First-principles data

DD-r2SCANH with spin-orbit coupling run on LiGaB₂O₅ (Pna2₁) finished: excess of the least direct gap over the band gap by DD-r2SCANH = 0.02 eV
PET-OMat-S (machine-learned potential) run on ScIn₂GaN₄ (R-3m) finished: volume = 11.9 Å³ per atom
r2SCAN+rVV10 run on Li₂PbS₂ (P-3m1) finished: mean electron mass = 0.50 electron masses
r2SCAN+D4 run on SiPNCl₆ (C2/m) finished: density = 2.06 g/cm³, energy above competing phases = 116 meV/atom
EAM (force field) run on α-titanium finished: volume = 17.9 Å³ per atom [measured: volume = 17.66 Å³/atom (diffraction)]
DFT (PBEsol) run on CsO₃Cl (R3m) finished: volume = 19.3 Å³ per atom [measured: volume = 19.67 Å³/atom (298 K, diffraction)]
r2SCAN, of the electrons alone, at long wavelengths run on UTiNb₂O₁₀ (Fddd) finished: refractive index = 2.235, birefringence = 0.192
r2SCAN meta-GGA run on Gd7Ni2B4C7 (I4/mmm) finished: density = 7.90 g/cm³, energy above competing phases = -10 meV/atom, cohesive energy = 6.29 eV/atom, states at Fermi level = 0.19 per eV per atom
DFT (PBEsol) run on lutetium (Lu) (P6₃/mmc), ε_biax = +2% in the (0001) plane finished: resistivity times mean free path, ρλ (in the basal plane) = 14.03 10⁻¹⁶ Ω m², resistivity times mean free path, ρλ (along c) = 5.937 10⁻¹⁶ Ω m², energy relative to the unstrained cell = 7.527 meV/atom, mean in-plane stress, positive in tension = 2.192 GPa
r2SCAN+rVV10 run on PbO (Pnma) finished: density = 9.87 g/cm³, energy above competing phases = 35 meV/atom, cohesive energy = 4.21 eV/atom [measured: PbO (litharge, tetragonal, P4/nmm): density = 9.334 g/cm³ (X-ray); PbO (phase not stated): cohesive energy = 662 kJ/mol (heats of formation)]
DFT (PBEsol) run on LiMgTi2N (P3m1) finished: energy of formation = -0.78 eV per atom
r2SCAN meta-GGA run on copper(II) ferrite (CuFe₂O₄) (Cm) finished: magnetisation = 0.80 T, size of the spin polarisation at Fermi level = 95 %, lead of parallel spins over the best other order = -168 meV per magnetic atom [measured: CuFe2O4 (phase not stated): saturation magnetisation = 0.17 T (saturation)]
HSE06 hybrid DFT run on Sr₃Tb₂Si₃O₁₂ (Ia-3d) (remark: 4f levels left out) finished: calculated least direct gap = 5.05 eV
DFT-LDA run on VZrTiN3 (I4mm), on the lattice of HfZrTiN3 finished: net moment = 0.01 μB per atom
DFT-LDA run on ScAlN₂ (P3m1) finished: volume = 11.9 Å³ per atom
r2SCAN+rVV10 run on TaNbNF₇ (Ima2) finished: volume = 14.2 Å³ per atom
DFT (PBEsol) run on SiGe₇ (R3m), V_Ge[0] center (site 1 of 3), biaxially strained by +1.6% in the (111) plane, cell of 32 atoms finished: mean outward shift of the defect site's first shell of neighbours = -0.197 Å, largest shift of a host atom = 0.370 Å
PW91 run on TaCoCuAl (P4mm) finished: resistivity times mean free path, ρλ (in the basal plane) = 8.930 10⁻¹⁶ Ω m², resistivity times mean free path, ρλ (along c) = 28.25 10⁻¹⁶ Ω m²
r2SCAN+U run on colquiriite-type LiSrCrF₆ (remark: the magnetic order is undecided) finished: net moment = 0.33 μB per atom
r2SCAN meta-GGA run on Ba₄Pd₅Si₃ (R3) finished: density = 6.27 g/cm³, energy above competing phases = 78 meV/atom, cohesive energy = 4.24 eV/atom, states at Fermi level = 0.65 per eV per atom
DFT-LDA run on 3R-molybdenum disulphide finished: calculated band gap = 0.69 eV
r2SCAN+D4 run on praseodymium oxyiodide (PrOI) (P4/nmm) (remark: 4f moments left out) finished: net moment = 0.00 μB per atom
VASP (PBEsol with hybrid band edges) run on crystal of GaSe grown at anion share 1 and a temperature of 650 °C, with cadmium doping of 10^19 per cm³ finished: log10 of the holes per cm³ = 16.17, log10 of the compensating charge per cm³ = 18.66, log10 of the solubility per cm³ = 16.83, supersaturation = 0.564 eV
r2SCAN+rVV10 run on K₂B₂O₃S (P1) finished: energy of formation = -2.10 eV per atom
r2SCAN+D3(BJ) run on SrBiS₂F (P4/nmm), free-standing 2D crystal, 1L finished: calculated band gap = 1.13 eV [measured: SrBiS2F (P4/nmm): optical gap = 1.07 eV (at an unstated temperature, by optical absorption, on a powder)]
r2SCAN meta-GGA run on CaP₅ (P2₁/m) finished: density = 2.61 g/cm³, energy above competing phases = 61 meV/atom, cohesive energy = 3.62 eV/atom, states at Fermi level = 0.28 per eV per atom
r2SCAN+rVV10 run on GdBrF₂ (R-3m) finished: volume = 18.0 Å³ per atom
DFT (PBEsol) run on marcasite ruthenium diphosphide (remark: doubtful) finished: hole mass (harmonic mean over directions) = 0.257 m_e
DFT (PBEsol) run on griceite (lithium fluoride), under an applied pressure of 5 GPa (remark: without LO-TO splitting) finished: top optical phonon = 367 cm⁻¹ [measured: LiF (Fm-3m) at ambient pressure: highest zone-centre phonon = 305.2 cm⁻¹]
DFT (PBEsol) run on magnesium germanium nitride (MgGeN₂) (P3m1), Ga_Ge center, 1 out of 9 (remark: doubtful: the moment doesn't fit the electron count, so bands are partly filled on this k-mesh) finished: net spin moment of the cell = 0.850 μB, largest spin moment on one atom = 0.217 μB
r2SCAN meta-GGA run on Pb₂InNb₃O₁₀ (Pmc2₁) finished: mean electron mass = 0.69 electron masses
LDA against the same structure run on tantalum monocarbide (TaC) (P6₃/mmc), compare: structure finished: energy in LDA above the lower structure in its try's report = 59 meV per atom